Simulation summary

When MgGa2GeO6 in C2/c is calculated with DFT-r2SCAN, the E_f is -2.18 eV per atom.

We ran r²SCAN+rVV10 on Ba3CeS7 in Imm2 and found that its first-neighbor distance r(S–S) is 2.08 Å, its minimum Ce–S interatomic distance is 2.77 Å and its minimum Ba–S interatomic distance is 3.14 Å.

When a Cd2S3Se2Zn3(100) slab in Imm2 (6.0 Å film) is calculated with HSEsol+SOC, the surface electron affinity is 3.65 eV.

When the Si (001)–Ta2Si interface, with Ga segregation is calculated with DFT-r2SCAN, the γ_int is 1.40 J/m^2.

When C5Ti8 in R-3m is calculated with DFT-r2SCAN, the ħω_p,a is 1.9 eV and the ħω_p,c is 1.9 eV.

When a CuMnSe2(102) slab in I-42d is calculated with DFT-r2SCAN, the work function is 5.70 eV.

When GeLa2Ru4Sb3 in P-4m2 is calculated with mBEEF (remark: doubtful), the near-Fermi-level density of states (DOS, window half-width ≈ 0.2 eV) is 0.709 states/eV per atom.

When Ca6MgNi in R-3m is calculated with DFT-r2SCAN, the unscreened intraband plasma energy is 3.08 eV, the minimum Drude plasma frequency over polarization directions is 2.98 eV, the position of the lowest plasmon resonance is 8.88 eV, the −Re(ε)/Im(ε) at a wavelength of 633 nm is 1.9, the αs (opaque sample) is 25 % and the visible light transmission (VLT) through a 10 nm film is 58 %.

When Au(111) on YVO4(100) (zircon structure) is calculated with r²SCAN+rVV10 (remark: this method failed a lab check: a work of adhesion's change between two substrates), the interfacial work of separation is 0.570 J/m^2, the W_adh (upper limit 2 × metal surface energy) is 0.575 J/m^2 and the contact angle θ is 122 deg.

We ran EAM (force field) on CoPt7 in Fm-3m and found that its longitudinal wave velocity of the polycrystalline aggregate is 4.382 km/s, its vt (polycrystal) is 1.934 km/s and its Debye temperature from elastic constants is 266.5 K.

We ran DFT-r2SCAN on BaCaP4O12 in P21/c and found that its principal component of the electric field gradient at the barium site is 9.28 ×10²¹ V/m², its electric field gradient asymmetry η at the barium nucleus is 0.70, its Ba quadrupolar coupling constant CQ (absolute value) is 53.0 MHz, its frequency of the uppermost Ba NQR line is 28.5 MHz, its principal component of the electric field gradient at the calcium site is -2.30 ×10²¹ V/m² and its electric field gradient asymmetry η at the calcium nucleus is 0.79.

We ran r²SCAN shifted to the HSE06 gap on Ag3Cl2F in I4/mmm and found that its no(589 nm) is 2.05 and its RI at 589 nm (along c) is 2.07.

When electrons in O5TeW in Cc is calculated with HSE06 + SOC, the S (300 K, doping 1e+18 cm⁻³) is -674 μV K⁻¹, the S (300 K, doping 1e+19 cm⁻³) is -477 μV K⁻¹, the S (300 K, doping 1e+20 cm⁻³) is -293 μV K⁻¹ and the S (300 K, doping 1e+21 cm⁻³) is -140 μV K⁻¹.

We ran DFT-PBE on beta-NaFeO2-type lithium thiogallate and found that its atomic volume is 20.6 Å³ per atom. In experiments on it, the volume is 20.01 Å³/atom (diffraction).

When Pm-3m YMg(100) on I4/mmm Sr3Ti2O7(001) is calculated with r²SCAN+rVV10, the shortest interatomic distance across the interface is 2.14 Å and the interface dipole (ID) is 1.66 eV.

We ran r²SCAN+rVV10 on C12H12Ag2N8Zn in P-421c and found that its Ag root mean square displacement (1D RMSD) at 298 K is 0.143 Å, its Zn root mean square displacement (1D RMSD) at 298 K is 0.121 Å, its C root mean square displacement (1D RMSD) at 298 K is 0.146 Å, its N root mean square displacement (1D RMSD) at 298 K is 0.141 Å and its H root mean square displacement (1D RMSD) at 298 K is 0.215 Å.

When an AlIrTh(11-20) slab in P-62m (terminated by Al over 2 Th and, on the other side, terminated by 2 Al over 3 Ir) is calculated with DFT-r2SCAN, the surface energy averaged over both terminations is 1.48 J/m^2 and the directionally averaged mean tensile surface stress f is 1.7 N/m.

When Mg8PtRh2 in C2/m is calculated with DFT-r2SCAN, the DOS at the Fermi level is 0.32 per eV per atom.

When LaOPZn in P4/nmm (at 600 K) is calculated with DFT-r2SCAN, the frequency at 50% cumulative lattice thermal conductivity for 100 nm grains is 80 cm⁻¹ and the frequency at 90% cumulative lattice thermal conductivity for 100 nm grains is 357 cm⁻¹.

When CsCm(SeO4)2 in P-3 is calculated with r²SCAN shifted to the HSE06 gap, the no(589 nm) is 1.64 and the RI at 589 nm (along c) is 1.67.

We ran DFT-r2SCAN on Ca5Ge3 in I4/mcm and found that its αs (opaque sample) is 57 %, its visible light transmission (VLT) through a 10 nm film is 22 %, its width of the energy range where the principal components of Re ε differ in sign is 0.00 eV and its average interband dielectric loss factor ε″ over the 800–2500 nm band is 6.0.

We ran r²SCAN+U on Be2F6Mn in C2/c and found that its energy above the convex hull is 18 meV per atom and its theoretical density is 2.91 g/cc.

We ran r²SCAN+rVV10 on molybdenum trioxide-II (+3% uniaxial strain along [100]) and found that its maximum first-shell bond length around molybdenum is 1.944 Å and its mean transverse normal strain is -0.769 %.

We ran DFT-r2SCAN on Nb3Pt2Ti4 in P-3m1 and found that its ρλ along the worst axis is 24.0 ×10⁻¹⁶ Ω m².